* Lu2IrPd in Fm-3m: DFT (r2SCAN) phonon-limited resistivity at 300 K along the most conductive direction (r2SCAN) 5.75 μΩ·cm, resistivity anisotropy ρ_max/ρ_min (r2SCAN) 1, ρph(77 K) from Ziman's formula with r2SCAN 1.18 μΩ·cm, r2SCAN phonon-limited TCR at 300 K 0.345 % per K, electron transport lifetime τtr at 300 K (Drude model, r2SCAN) 24.3 fs, plasma energy ħω_p (r2SCAN) 5.92 eV
* MgAl5 in C2/m: MEAM (force field) mean atomic volume 17.6 Å^3/atom
* BiSb3Se2Te4, titanium substitutional on antimony (site 2 of 3) in a sheet, 1/6 substitution: DFT (PBE) (remark: doubtful: the moment doesn't fit the electron count, so bands are partly filled on this k-mesh) theoretical largest energy gap near the Fermi level 0.577 eV, theoretical ε(lowest unoccupied) − ε(highest occupied) 0.000 eV
* Ca2SnGe2 in P4/mbm: DFT (r2SCAN) formation energy -0.62 eV per atom
* CsO3Cl in R3m: DFT (PBEsol) mean atomic volume 19.3 Å^3/atom [expt.: volume = 19.67 Å³/atom (298 K, diffraction)]
* BaNbTe3 in P63/mmc: r2SCAN, from the optical spectrum Drude plasma frequency 2.10 eV
* ScIrZn2 in Fm-3m: DFT (PBE) ρ_calc 9.92 g/cc, cohesive energy of the solid 3.89 eV per atom, total density of states (TDOS) at EF 0.65 per eV per atom
* GaSbO4 in P21212: hybrid DFT (HSE06) mean atomic volume 10.6 Å^3/atom
* SnF4 in I4/mmm: HSE06@PBE theoretical min. direct gap 5.559 eV
* Na2Be(N3)N in P21/c: r2SCAN, of the electrons alone, at long wavelengths refractive index 1.766, refractive index anisotropy (Δn) 0.201
* CaCu5-type LaCu5 in P6/mmm: DFT (PBEsol) resistivity ρ at 300 K 22.5 μΩ·cm
* ordered Ba0.5Ca0.5HfO3 in P4/mmm: DFT (r2SCAN) lowest zone-center optical phonon frequency (negative if imaginary) -131.3 cm^-1